{"compound": "LaAuGa6", "space_group": "P4/mmm", "system": "-2% biaxial strain in the (100) plane", "method": "PET-OMat-S (machine-learned potential)", "remark": "without LO-TO splitting", "highest optical phonon frequency at Γ [cm⁻¹]": 249}
{"compound": "Ba2CuNiO4", "space_group": "C2/m", "system": "-3% biaxial strain in the (001) plane, other dimensions held", "method": "PBEsol", "remark": "without LO-TO splitting", "highest optical phonon frequency at Γ [cm⁻¹]": 585}
{"compound": "BSe", "space_group": "R-3m", "system": "at 1.5 GPa", "method": "r2SCAN+D3(BJ)", "remark": "without LO-TO splitting", "highest optical phonon frequency at Γ [cm⁻¹]": 1053}
{"compound": "AgCNH2S2", "space_group": "I-42d", "method": "r2SCAN", "remark": "without LO-TO splitting", "highest optical phonon frequency at Γ [cm⁻¹]": 3448}
{"compound": "Si5C", "space_group": "P3m1", "method": "PBEsol", "remark": "without LO-TO splitting", "highest optical phonon frequency at Γ [cm⁻¹]": 720}
{"compound": "PbSnTe2", "space_group": "R-3m", "method": "r2SCAN+rVV10", "remark": "without LO-TO splitting", "highest optical phonon frequency at Γ [cm⁻¹]": 111, "experimental value": "Pb0.5Sn0.5Te (alloy, cubic rocksalt, Fm-3m): highest zone-centre phonon = 41.13 cm⁻¹ (300 K, inelastic neutron scattering)"}
{"compound": "Ti₂AlC MAX phase", "method": "PBEsol", "remark": "without LO-TO splitting", "highest optical phonon frequency at Γ [cm⁻¹]": 665}
{"compound": "BaMnO3", "space_group": "P63mc", "method": "SCAN", "remark": "without LO-TO splitting", "highest optical phonon frequency at Γ [cm⁻¹]": 686, "experimental value": "highest zone-centre phonon = 660 cm⁻¹ (single crystal, 295 K, Raman)"}
{"compound": "H₂CdO₂", "space_group": "Cm", "system": "biaxial ε_∥ = +3%, (001) plane", "method": "r2SCAN", "remark": "without LO-TO splitting", "highest optical phonon frequency at Γ [cm⁻¹]": 3757, "experimental value": "unstrained H2CdO2 (P-3m1): highest zone-centre phonon = 3607 cm⁻¹ (powder, infrared absorption)"}
{"compound": "NbRh3", "space_group": "Pm-3m", "method": "r2SCAN", "remark": "without LO-TO splitting", "highest optical phonon frequency at Γ [cm⁻¹]": 218}
{"compound": "BaF₄", "space_group": "P2₁/m", "method": "r2SCAN", "remark": "without LO-TO splitting", "highest optical phonon frequency at Γ [cm⁻¹]": 566}
{"compound": "pseudolyonsite (copper(II) orthovanadate)", "method": "PBEsol+U", "remark": "without LO-TO splitting", "highest optical phonon frequency at Γ [cm⁻¹]": 900}
{"compound": "Pb₃SnSe₂Te₂", "space_group": "P4mm", "method": "PET-OMat-S (machine-learned potential)", "remark": "without LO-TO splitting", "highest optical phonon frequency at Γ [cm⁻¹]": 137}
{"compound": "Mg₃CdO₄", "space_group": "Pmmm", "method": "PET-OMAD-S (machine-learned potential)", "remark": "without LO-TO splitting", "highest optical phonon frequency at Γ [cm⁻¹]": 561}
{"compound": "Hf2ZrS2Se4", "space_group": "C2/m", "method": "PET-OMat-S+D3(BJ) (machine-learned potential)", "remark": "without LO-TO splitting", "highest optical phonon frequency at Γ [cm⁻¹]": 307}
{"compound": "LaTeF", "space_group": "P-6m2", "method": "r2SCAN", "remark": "without LO-TO splitting", "highest optical phonon frequency at Γ [cm⁻¹]": 251}